With r2SCAN, we obtain for AlTlNa2O4 (I-4) an energy above the ground-state hull of 89 meV/atom, a cohesive energy per atom of 4.32 eV per atom, a D_calc of 4.96 g/cm3 and a ΔEf with SOC of -1.918 eV per atom.
With HISS, we obtain for Au2CaSi2 (I4/mmm) (on the lattice of CaAu2Ge2) (remark: without LO-TO splitting) an ω_max(Γ) of 392 cm^-1.
Calculations on free carriers (electrons) in Mg6Se5S (C2/m) with HSE06+SOC yield a thermopower at 600 K for a doping level of 1e+18 cm⁻³ of -525 μV/K, a thermopower at 600 K for a doping level of 1e+19 cm⁻³ of -329 μV/K and a thermopower at 600 K for a doping level of 1e+20 cm⁻³ of -148 μV/K.
Calculations on Mn3S4 (P-1) with r2SCAN yield a shear modulus of elasticity of 32.1 GPa, an elastic modulus (E) of 81.0 GPa, a Poisson coefficient of 0.26, a D_calc of 3.80 g/cm3, a bulk modulus of 53.3 GPa and an A^U of 0.52.
With r2SCAN, we obtain for ordered Ba0.25Sr0.75ZrO3 (Pm) an effective mass of electrons in the [10−1] direction of 0.53 m_e, an effective electron mass in the b direction of 0.56 m_e and an effective mass of electrons in the [101] direction of 2.2 m_e.
Calculations on antiperovskite Ca3SnO (Pm-3m) (-4.5% uniaxial strain along [111]) with r2SCAN (remark: without LO-TO splitting) yield an ω_max(Γ) of 323 cm^-1.
Calculations on K2H4TeO6 (C2/c) with r²SCAN+rVV10 yield an energy separation ΔE to the next valence band of 0.00 eV.
Calculations on ordered In0.5Al0.5Se (C2/c) with r²SCAN+rVV10 yield an indium electric field gradient (Vzz) of 4.42 ×10²¹ V/m², an indium electric field gradient (EFG) asymmetry parameter of 0.40, a magnitude of CQ(In) of 82.5 MHz, a frequency of the uppermost In NQR line of 13.6 MHz, an aluminum electric field gradient (Vzz) of -0.55 ×10²¹ V/m² and an aluminum electric field gradient (EFG) asymmetry parameter of 0.12.
Calculations on Sn2TiS6 (P-31m) with PBEsol+DMFT yield a largest long-lived d-shell local moment in the paramagnetic state of 0.014 μ_B and a maximum instantaneous local moment of a d shell of 1.383 μ_B.
With r2SCAN, we obtain for the (001) CsNbP2O8 surface (C2/m) (half a layer of Cs termination above O) an isotropic part of the surface stress tensor (positive for tension) of -0.3 N/m.
With r²SCAN+rVV10, we obtain for the 155Gd Mössbauer spectrum of Na3GdCl6 (R3) a gadolinium isomer shift δIS (rel. to source in SmPd3 matrix) of 0.52 mm/s, an electric quadrupole interaction parameter eQV_zz for gadolinium of 0.29 mm/s, a gadolinium electric field gradient (Vzz) of 0.65 ×10²¹ V/m² and a gadolinium electric field gradient (EFG) asymmetry parameter of 0.00.
Calculations on GeSi6C (P3m1) (+0.5% biaxial strain in the (0001) plane) with PBEsol yield a computed bandgap of 0.00 eV.
With r2SCAN, we obtain for RuCo6Ni2 (Immm) an a-axis length of 2.485 angstrom and a lattice parameter c of 10.67 angstrom.
With r²SCAN+rVV10 with HSE06 band edges, we obtain for Mo0.25W0.75S2/HfSeS bilayer (remark: this method failed a lab check: barrier for holes) a valence band lineup (HfSeS measured from Mo0.25W0.75S2) of -0.156 eV.
Calculations on Pt2ZnRb2O6 (C2/m) with r2SCAN yield an average QTAIM atomic volume of Rb of 22.6 Å³, an average QTAIM atomic volume of Zn of 9.4 Å³, an average QTAIM atomic volume of Pt of 13.4 Å³ and an average QTAIM atomic volume of O of 12.8 Å³.
With vdW-DF-cx, we obtain for GeSeS (P-4m2) (remark: doubtful: the cell is unstable against strain in DFT) a bulk modulus of 31 GPa.
With r²SCAN+rVV10, we obtain for α-GaF3(0001) on cubic SrCl2(111) a shortest interatomic distance across the interface of 2.24 angstrom.
With r2SCAN, we obtain for BaCsPO4 (P21/m) a cesium electric field gradient (Vzz) of 6.37 ×10²¹ V/m², a cesium electric field gradient (EFG) asymmetry parameter of 0.00, a magnitude of CQ(Cs) of 0.528 MHz, a frequency of the uppermost Cs NQR line of 0.113 MHz, a barium electric field gradient (Vzz) of -4.76 ×10²¹ V/m² and a barium electric field gradient (EFG) asymmetry parameter of 0.19.
With HSE06, we obtain for the (10-11) Sn3AgAu3 surface (R-3) (12.9 Å film) (remark: doubtful: it includes the strain energy of another functional's geometry) a γ_surf of 0.51 J/m².
With r2SCAN, we obtain for ordered GaAs0.75P0.25 (P-43m) an energy above the ground-state hull of 5 meV/atom, a cohesive energy per atom of 3.39 eV per atom and a D_calc of 5.03 g/cm3.
Calculations on AlAuEr (Pnma) with r2SCAN yield a hyperbolic bandwidth of 0.00 eV and an average interband ε₂ between 800 and 2500 nm of 33.
With r²SCAN+U, we obtain for V3CoO8 (P1) a mh* (⊥ bc plane) of 3.5 m_e and an effective hole mass parallel to b of 5.7 m_e.
Calculations on InCa3O (P63/mmc) with r2SCAN yield a computed bandgap of 0.00 eV.
With r²SCAN+U, we obtain for MnCuO2 (Cmcm) an average volume per atom of 11.6 Å³ per atom. In the lab, MnCuO2 (C2/m) shows a volume of 11.38 Å³/atom (diffraction).